Computed values

r2SCAN meta-GGA gives monoclinic CrUOSe₂ (C2/m) an energy above the ground-state hull of 21 meV atom⁻¹, a cohesive energy (E_coh) of 5.26 eV atom⁻¹, an electronic density of states at the Fermi level N(EF) of 0.63 per eV per atom, a bare Sommerfeld coefficient of 7.35 mJ/(mol K²), a calculated density of 8.37 g/cc and an E_form (SOC) of -1.870 eV atom⁻¹. r2SCAN meta-GGA gives MoFeAs2 (Pmc21) an energy above the ground-state hull of 70 meV atom⁻¹, a cohesive energy (E_coh) of 4.15 eV atom⁻¹, an electronic density of states at the Fermi level N(EF) of 0.52 per eV per atom, a bare Sommerfeld coefficient of 4.88 mJ/(mol K²) and a calculated density of 8.14 g/cc. r2SCAN meta-GGA predicts that orthorhombic HfTa₃Co₂ (Fmm2) has an energy above the ground-state hull of 69 meV atom⁻¹, a cohesive energy (E_coh) of 6.77 eV atom⁻¹, an electronic density of states at the Fermi level N(EF) of 0.83 per eV per atom, a bare Sommerfeld coefficient of 11.82 mJ/(mol K²), a calculated density of 14.73 g/cc and an E_form (SOC) of -0.173 eV atom⁻¹. r2SCAN meta-GGA gives Eu3(BO3)2 (C2/c) a 50 K vibrational entropy of 25 J/(mol K), a 100 K vibrational entropy of 77 J/(mol K), a 200 K vibrational entropy of 170 J/(mol K), a 298 K vibrational entropy of 242 J/(mol K), a 600 K vibrational entropy of 395 J/(mol K) and a 1000 K vibrational entropy of 524 J/(mol K). PBEsol+DMFT gives rhombohedral NbSeS (R-3m) a Sommerfeld coefficient γ of 5.370 mJ/(mol K²). r2SCAN meta-GGA predicts that tetragonal Sc₂PdIn (P4/mmm) has an energy above the ground-state hull of 87 meV atom⁻¹, a cohesive energy (E_coh) of 4.31 eV atom⁻¹, an electronic density of states at the Fermi level N(EF) of 0.57 per eV per atom, a bare Sommerfeld coefficient of 5.40 mJ/(mol K²) and a calculated density of 6.42 g/cc. r2SCAN meta-GGA predicts that orthorhombic Cs₂PbO₃ (Cmcm) has a 50 K vibrational entropy of 46.8 J/(mol K), a 100 K vibrational entropy of 100.8 J/(mol K), a 200 K vibrational entropy of 175.2 J/(mol K), a 298 K vibrational entropy of 225.6 J/(mol K), a 600 K vibrational entropy of 324.0 J/(mol K) and a 1000 K vibrational entropy of 399.0 J/(mol K). PBEsol+DMFT predicts that tetragonal Sc₅RhGa₄(110) (P4/mmm) (t_film = 4.7 Å) has a Sommerfeld coefficient γ of 25.31 mJ/(mol K²). r2SCAN meta-GGA predicts that orthorhombic Ca₃Au₅Zn₆ (Pmmn) has an energy above the ground-state hull of 0.0 meV atom⁻¹, a cohesive energy (E_coh) of 2.85 eV atom⁻¹, an electronic density of states at the Fermi level N(EF) of 0.37 per eV per atom, a bare Sommerfeld coefficient of 12.2 mJ/(mol K²), a calculated density of 9.24 g/cc and an E_form (SOC) of -0.566 eV atom⁻¹. r2SCAN+rVV10 gives monoclinic TaVSe₃ (C2/m) an energy above the ground-state hull of 150 meV atom⁻¹, a cohesive energy (E_coh) of 5.15 eV atom⁻¹, an electronic density of states at the Fermi level N(EF) of 0.17 per eV per atom, a bare Sommerfeld coefficient of 1.95 mJ/(mol K²), a calculated density of 7.41 g/cc and an E_form (SOC) of -0.869 eV atom⁻¹. r2SCAN meta-GGA gives tetragonal V₂Sn (I4/mmm) a min. optical phonon freq. at Γ (imag. as negative) of 183.4 cm-1, an average linear thermal expansion coefficient at room temperature of 8.606 ppm/°C, a mode-averaged Grüneisen parameter at room temperature of 1.677, an isobaric heat capacity Cp at room temperature of 70.98 J/(mol K) and an entropy at 298.15 K of 85.11 J/(mol K). r2SCAN+rVV10 predicts that rhombohedral Ba₂NiCu₂ (R-3m) has an energy above the ground-state hull of 52 meV atom⁻¹, a cohesive energy (E_coh) of 3.49 eV atom⁻¹, an electronic density of states at the Fermi level N(EF) of 1.07 per eV per atom, a bare Sommerfeld coefficient of 12.55 mJ/(mol K²) and a calculated density of 5.51 g/cc. r2SCAN meta-GGA gives rhombohedral Zr₃NbC₄ (R-3m) a Cv(50 K) of 14.4 J/(mol K), a Cv(100 K) of 54.4 J/(mol K), a Cv(200 K) of 115.2 J/(mol K), a Cv(298 K) of 149.6 J/(mol K), a Cv(600 K) of 184.8 J/(mol K) and a Cv(1000 K) of 193.6 J/(mol K). r2SCAN meta-GGA predicts that rhombohedral YNi₂Cu (R-3m) has an energy above the ground-state hull of 4 meV atom⁻¹, a cohesive energy (E_coh) of 4.65 eV atom⁻¹, an electronic density of states at the Fermi level N(EF) of 0.51 per eV per atom, a bare Sommerfeld coefficient of 4.76 mJ/(mol K²) and a calculated density of 7.73 g/cc. r2SCAN+U predicts that monoclinic Sr₃Ca₅Mn₇FeO₂₄ (Cm) has an energy above the ground-state hull of 43 meV atom⁻¹, an electronic density of states at the Fermi level N(EF) of 0.05 per eV per atom, a bare Sommerfeld coefficient of 4.4 mJ/(mol K²) and a calculated density of 5.01 g/cc. r2SCAN meta-GGA predicts that hexagonal YAuIn (P6₃/mmc) has an energy above the ground-state hull of 79 meV atom⁻¹, a cohesive energy (E_coh) of 4.10 eV atom⁻¹, an electronic density of states at the Fermi level N(EF) of 0.45 per eV per atom, a bare Sommerfeld coefficient of 3.21 mJ/(mol K²), a calculated density of 9.71 g/cc and an E_form (SOC) of -0.799 eV atom⁻¹. In experiments on MgB2 (P6/mmm), the linear thermal expansion coefficient is 8.3 10⁻⁶/K (298 K, approximate value), the linear thermal expansion coefficient is 5.4 10⁻⁶/K (in the basal plane, 250 K, neutron powder diffraction), the linear thermal expansion coefficient is 11.4 10⁻⁶/K (AlB2 type, along c, 298 K) and the heat capacity is 48.09 J/(mol K) (298.81 K, corrected for impurities). DFT (PBEsol) predicts that hexagonal MgB₂ has a min. optical phonon freq. at Γ (imag. as negative) of 341.3 cm-1, an average linear thermal expansion coefficient at room temperature of 8.391 ppm/°C, a CTE perpendicular to c at room temperature of 5.741 ppm/°C, a linear thermal expansivity along c at room temperature of 13.69 ppm/°C, a mode-averaged Grüneisen parameter at room temperature of 1.301 and an isobaric heat capacity Cp at room temperature of 49.50 J/(mol K). r2SCAN meta-GGA predicts that cubic Fr₂NaMgF₆ (Fm-3m) has an energy above the ground-state hull of 36 meV atom⁻¹, an electronic density of states at the Fermi level N(EF) of 1.04 per eV per atom, a bare Sommerfeld coefficient of 24.4 mJ/(mol K²), a calculated density of 6.02 g/cc and an E_form (SOC) of -2.919 eV atom⁻¹. a learned potential, harmonic, on a structure that the potential relaxed and DFT didn't gives rhombohedral BaHf(BO₃)₂ (R-3) an edge ratio ν_high/ν_low of the lowest-lying vibrational band gap predicted by an ML potential (1 for a gapless spectrum) of 1.06, an EZP (ML potential) of 93.5 meV atom⁻¹ and a vibrational entropy at 298 K from a machine-learning potential of 193 J/(mol K). PBEsol+DMFT gives tetragonal Pd₅Au₂Te(100) (I4/mmm) (t_film = 4.1 Å) a Sommerfeld coefficient γ of 8.624 mJ/(mol K²). r2SCAN meta-GGA gives trigonal BiTiSbO₆ (P-31c) a 50 K vibrational entropy of 18.0 J/(mol K), a 100 K vibrational entropy of 53.1 J/(mol K), a 200 K vibrational entropy of 124.2 J/(mol K), a 298 K vibrational entropy of 186.3 J/(mol K), a 600 K vibrational entropy of 320.4 J/(mol K) and a 1000 K vibrational entropy of 430.2 J/(mol K). r2SCAN+rVV10 predicts that orthorhombic BaY₂S₄ (Cmcm) has a 50 K vibrational entropy of 23.1 J/(mol K), a 100 K vibrational entropy of 73.5 J/(mol K), a 200 K vibrational entropy of 162.4 J/(mol K), a 298 K vibrational entropy of 225.4 J/(mol K), a 600 K vibrational entropy of 342.3 J/(mol K) and a 1000 K vibrational entropy of 430.5 J/(mol K). r2SCAN meta-GGA predicts that HfPtCuAl (F-43m) has an energy above the ground-state hull of 47 meV atom⁻¹, a cohesive energy (E_coh) of 5.67 eV atom⁻¹, an electronic density of states at the Fermi level N(EF) of 0.33 per eV per atom, a bare Sommerfeld coefficient of 3.08 mJ/(mol K²), a calculated density of 12.34 g/cc and an E_form (SOC) of -0.791 eV atom⁻¹. r2SCAN meta-GGA gives trigonal Ni₂RhSb₆ (P-31m) an energy above the ground-state hull of 54 meV atom⁻¹, a cohesive energy (E_coh) of 3.60 eV atom⁻¹, an electronic density of states at the Fermi level N(EF) of 0.28 per eV per atom, a bare Sommerfeld coefficient of 6.03 mJ/(mol K²), a calculated density of 8.15 g/cc and an E_form (SOC) of -0.261 eV atom⁻¹.